Crystal & Symmetry & System & observed & Method & Remark & Average volume per atom [Å³ per atom] \\
\hline
Ca$_{3}$PuBr$_{8}$ & R$\bar{3}$m & - & - & r2SCAN+rVV10 & - & 32.8 \\
ordered In$_{0.5}$Ga$_{0.5}$N & R3m & - & - & GFN1-xTB (tight binding) & - & 14.9 \\
Ca$_{3}$IrO$_{6}$ & R$\bar{3}$ & - & - & r2SCAN meta-GGA & - & 13.8 \\
Cd$_{3}$In$_{2}$GaP$_{3}$Se$_{3}$ & Cm & (010)-plane biaxial strain: +1.6% & - & PET-OMat-S (machine-learned potential) & - & 27.5 \\
YAcCu$_{2}$Ge$_{2}$ & P$\bar{3}$m1 & - & - & r2SCAN meta-GGA & - & 21.4 \\
Hf$_{5}$Mn$_{4}$Ir & P4/mmm & - & - & r2SCAN meta-GGA & - & 16.6 \\
Ca3AlO & Pm-3m & - & - & r2SCAN meta-GGA & - & 22.4 \\
CdS & P6$_{3}$mc & P = 10 GPa & CdS (F-43m) at ambient pressure: volume 24.81 Å³/atom (diffraction) & r2SCAN meta-GGA & - & 22.4 \\
La3CuSnSe7 & P63 & - & - & HSE06 hybrid DFT & - & 26.5 \\
Ti$_{3}$CrN$_{4}$ & Pm$\bar{3}$m & - & - & HSE06 hybrid DFT & - & 9.2 \\
AuSi$_{2}$ & Pbca & - & - & DFT (PBEsol) & - & 17.1 \\
Li3CrV2O6 & C2/m & - & - & r2SCAN+U+rVV10 & - & 8.8 \\
Ca$_{7}$MgZn$_{2}$ & I4/mmm & - & - & r2SCAN meta-GGA & - & 34.2 \\
Pd5C3Bi & C2 & - & - & r2SCAN+rVV10 & - & 13.9 \\
HoSe2 & P4/nmm & - & - & r2SCAN+rVV10 & - & 22.2 \\
InAsTe3 & P21/m & - & - & r2SCAN+rVV10 & - & 30.1 \\
BaZnSi3P4 & P21/m & - & - & vdW-DF-cx & - & 23.1 \\
Be$_{3}$(PO$_{4}$)$_{2}$·2H$_{2}$O & C2/c & - & volume 9.15 Å³/atom (diffraction) & r2SCAN meta-GGA & - & 9.1 \\
ordered Ga$_{0.5}$Al$_{1.5}$NP & P3m1 & (11$\bar{2}$0)-plane biaxial strain: +1.5% & - & OFR2 & - & 15.6 \\
K$_{3}$Pm$_{2}$YSe$_{6}$ & C2/m & - & - & r2SCAN+rVV10 & - & 29.5 \\
LaYHgZn & F$\bar{4}$3m & - & - & MS2 & - & 25.9 \\
FeCuS & P4/nmm & - & - & HSE06 hybrid DFT & - & 13.1 \\
MgRuIr$_{2}$Ga$_{4}$ & R$\bar{3}$m & - & - & r2SCAN meta-GGA & - & 14.2 \\
Zr$_{2}$ZnAs & Amm2 & - & - & r2SCAN meta-GGA & - & 18.6 \\
K$_{2}$CmCl$_{5}$ & Pnma & - & - & r2SCAN+rVV10 & - & 26.5 \\
CaZrS$_{3}$ & Pnma & - & - & r2SCAN meta-GGA & - & 20.9 \\
CaAsO$_{3}$ & Cmcm & - & - & r2SCAN meta-GGA & - & 13.3 \\
Pd2UGe2 & I4/mmm & - & - & HSE06 hybrid DFT & not the ground state; doubtful & 18.7 \\
HfV5 & P2/m & - & - & SOGGA & - & 14.3 \\
BaSr$_{2}$O$_{3}$ & Immm & Imm2 site ordering & - & HSE06 hybrid DFT & - & 18.5 \\
ordered CaMg$_{0.5}$Zn$_{1.5}$Ge$_{2}$ & P$\bar{4}$m2 & - & - & r2SCAN meta-GGA & - & 19.8 \\
RhCu8 & I4/mmm & - & - & r2SCAN meta-GGA & - & 11.8 \\